Calculated properties

| compound | symmetry | system | experiment | functional | remark | calculated band gap [eV] |
|---|---|---|---|---|---|---|
| tetragonal intermetallic Mg4MnPd5 | P4/mmm, no. 123 | - | - | HSE06 | not the ground state | 0.0 |
| orthorhombic scandium tungsten oxide (ScWO4) | Cmmm, no. 65 | (010) surface, d_slab = 3.5 Å | - | HSE06 | - | 0.0 |
| SrPtCuGa2 | P4/nmm | +1.5% biaxial strain in the (001) plane | - | HSE06 | - | 0.0 |
| trigonal intermetallic Y2LuAuZn2 | P-3m1, no. 164 | - | - | HSE12 | - | 0.0 |
| hexagonal intermetallic Mg3Pd(11-20) | P6_3/mmc, no. 194 | d_slab = 4.6 Å | - | HSE06 | - | 0.0 |
| Ca3SiO5 | I4/mcm | - | - | DD-PBE0 | - | 6.7 |
| trigonal strontium calcium oxide (Sr2CaO3) | P-3m1, no. 164 | (0001) biaxial strain, ε = +1% | - | GW (G0W0@HSE06) | - | 5.7 |
| tetragonal lanthanum nickel silicide (La5Ni2Si) | I4/mcm, no. 140 | - | - | r²SCAN | - | 0.0 |
| tetragonal Ag2MnSiSe4 | I-4, no. 82 | - | - | r²SCAN | - | 1.5 |
| orthorhombic intermetallic HfTiNb8 | Cmmm, no. 65 | (010) biaxial strain, ε = +3% | - | HSE03 | - | 0.0 |
| triclinic Th(HSO4)2(SO4) | P-1, no. 2 | - | - | HSE06 | - | 6.9 |
| Zr2MoAu | Fm-3m | on the lattice of Ti2MoAu | - | HSE06 | - | 0.0 |
| trigonal cadmium aluminum selenide (Cd2Al2Se5) | P-3m1, no. 164 | - | - | DD-r²SCANH | - | 1.9 |
| hexagonal silver titanium sulfide (AgTiS2) | P6_3/mmc, no. 194 | - | - | HSE06 | - | 0.0 |
| tetragonal LaNbO4 | - | - | LaNbO4 (monoclinic fergusonite, C2/c): band gap = 4.35 eV (powder, UV-vis diffuse reflectance) | PBEsol | - | 4.1 |
| orthorhombic niobium iridium silicide (NbIrSi) | Pnma, no. 62 | - | - | HSE12 | - | 0.0 |
| tetragonal Sc2PtCu2AuAl2 | P-4m2, no. 115 | - | - | r²SCAN | - | 0.0 |
| tetragonal intermetallic CoPt2Fe2 | I4mm, no. 107 | - | - | mBEEF | - | 0.0 |
| monoclinic SrCeAuTeSe2 | C2/m, no. 12 | - | - | r²SCAN+rVV10 | - | 0.7 |
| tetragonal Rb2GeBr4 | I4/mmm, no. 139 | - | - | HSE06 | - | 1.6 |
| tetragonal rubidium lithium chloride (RbLiCl2) | P4/nmm, no. 129 | - | - | RS-DDH | - | 8.0 |
| orthorhombic intermetallic Sc5Pd6Ga | Immm, no. 71 | - | - | r²SCAN | - | 0.0 |
| monoclinic Ta(NH3)3F5 | P2_1/c, no. 14 | - | - | HSE06 | - | 6.7 |
| orthorhombic Na2ZnSiS2Se2 | Fmm2, no. 42 | (010) plane strained biaxially by +2.4%, remaining dimensions unchanged | - | PBEsol | - | 0.9 |
| tetragonal Cu2ZnAsS4 | I-42m, no. 121 | - | - | r²SCAN+SOC | - | 0.0 |
| tetragonal intermetallic RuPt | P4/mmm, no. 123 | - | - | HSE06 | - | 0.0 |
| tetragonal Sr2Ca2Sb2O | I4/mmm, no. 139 | - | - | GW (G0W0@r²SCAN) | - | 1.9 |
| tetragonal LaCoBN(100) | P4/nmm, no. 129 | d_slab = 5.5 Å | - | HSE06 | - | 0.0 |
| trigonal Hg5ZnSe2Te4 | P3m1, no. 156 | - | - | HSE06 | - | 0.0 |
| monoclinic rhodium iridium silicide (RhIr3Si4) | Pm, no. 6 | - | - | r²SCAN | - | 0.0 |
| orthorhombic Si4C3Ge | Pmm2, no. 25 | at a pressure of 6 GPa | - | r²SCAN | - | 0.0 |
| Cs2PtF6 | Fm-3m | - | - | r²SCAN | - | 3.4 |